In2NP [R3m] by PBEsol (remark: without LO-TO splitting) => highest phonon wavenumber at q = 0 (without LO–TO splitting) 485 cm⁻¹
ordered AlP₀.₇₅As₀.₂₅ [P-4m2] by PBEsol (remark: without LO-TO splitting) => highest phonon wavenumber at q = 0 (without LO–TO splitting) 457 cm⁻¹
CrC2 [P6222] by PBEsol (remark: without LO-TO splitting) => highest phonon wavenumber at q = 0 (without LO–TO splitting) 734 cm⁻¹
Pd₂CuAg [C2/m] by EAM (force field) (remark: without LO-TO splitting) => highest phonon wavenumber at q = 0 (without LO–TO splitting) 213 cm⁻¹
TaP [I41md] by PBEsol (remark: without LO-TO splitting) => highest phonon wavenumber at q = 0 (without LO–TO splitting) 409 cm⁻¹; vs experiment: highest zone-centre phonon 411 cm⁻¹ (single crystal, Raman at room temperature)
SrMg₂As₂ [P-3m1] by PBEsol (remark: without LO-TO splitting) => highest phonon wavenumber at q = 0 (without LO–TO splitting) 266 cm⁻¹
ZrOsTe [F-43m] by r2SCAN (remark: without LO-TO splitting) => highest phonon wavenumber at q = 0 (without LO–TO splitting) 204 cm⁻¹
hcp Cd [P63/mmc], +1.5% shear strain between [0001] and [11-20] by r2SCAN (remark: without LO-TO splitting) => highest phonon wavenumber at q = 0 (without LO–TO splitting) 91 cm⁻¹
TiNi2Zr [Fm-3m], on the lattice of TiNi2Al by r2SCAN (remark: without LO-TO splitting) => highest phonon wavenumber at q = 0 (without LO–TO splitting) 289 cm⁻¹
Ir₄Cd [R-3m] by PET-OMAD-S (machine-learned potential) (remark: without LO-TO splitting) => highest phonon wavenumber at q = 0 (without LO–TO splitting) 192 cm⁻¹
SbIn [Pm-3m], keeping the RhIn lattice by r2SCAN (remark: without LO-TO splitting) => highest phonon wavenumber at q = 0 (without LO–TO splitting) 234 cm⁻¹; vs experiment: unstrained SbIn (zincblende, F-43m): highest zone-centre phonon 179.6 cm⁻¹ (300 K, polarized micro-Raman)
CuIr [P4/mmm] by PET-OMAD-S (machine-learned potential) (remark: without LO-TO splitting) => highest phonon wavenumber at q = 0 (without LO–TO splitting) 244 cm⁻¹
hcp Mg [P63/mmc], +1.5% biaxial strain in the (10-10) plane by EAM (force field) (remark: without LO-TO splitting) => highest phonon wavenumber at q = 0 (without LO–TO splitting) 230 cm⁻¹; vs experiment: unstrained Mg (hcp, P63/mmc): highest zone-centre phonon 7.23 THz (290 K, Γ3+ mode, from force-constant fit to measured phonon data)
Na₃NbO₄ [C2/m] by r2SCAN (remark: without LO-TO splitting) => highest phonon wavenumber at q = 0 (without LO–TO splitting) 702 cm⁻¹
hcp Re by PBEsol (remark: without LO-TO splitting) => highest phonon wavenumber at q = 0 (without LO–TO splitting) 116 cm⁻¹
rocksalt PbSe by PET-OMAD-S (machine-learned potential) (remark: without LO-TO splitting) => highest phonon wavenumber at q = 0 (without LO–TO splitting) 50 cm⁻¹; vs experiment: zone-centre TO phonon 44 cm⁻¹ (300 K)
LaIn3 [Pm-3m] by PBEsol (remark: without LO-TO splitting) => highest phonon wavenumber at q = 0 (without LO–TO splitting) 146 cm⁻¹
LaOI [P4/nmm] by r2SCAN+rVV10 (remark: without LO-TO splitting) => highest phonon wavenumber at q = 0 (without LO–TO splitting) 460 cm⁻¹
TlLi₂Sb [Fm-3m] by PBEsol (remark: without LO-TO splitting) => highest phonon wavenumber at q = 0 (without LO–TO splitting) 242 cm⁻¹
BiPS₄ [P-1] by r2SCAN+D4 (remark: without LO-TO splitting) => highest phonon wavenumber at q = 0 (without LO–TO splitting) 580 cm⁻¹
CaZn₂P₂ [P-3m1], -3% [0001] uniaxial strain by PBEsol (remark: without LO-TO splitting) => highest phonon wavenumber at q = 0 (without LO–TO splitting) 308 cm⁻¹
2H-SiC [P6₃mc], at 6 GPa by PBEsol (remark: without LO-TO splitting) => highest phonon wavenumber at q = 0 (without LO–TO splitting) 851 cm⁻¹; vs experiment: SiC (3-layer polytype, F-43m) at ambient pressure: highest zone-centre phonon 795 cm⁻¹ (Raman)
pyrite-type PtAs₂ by PET-OMat-S (machine-learned potential) (remark: without LO-TO splitting) => highest phonon wavenumber at q = 0 (without LO–TO splitting) 278 cm⁻¹
BeZnSeTe [P3m1], (0001) biaxial strain, ε = -1.5% by PBEsol (remark: without LO-TO splitting) => highest phonon wavenumber at q = 0 (without LO–TO splitting) 519 cm⁻¹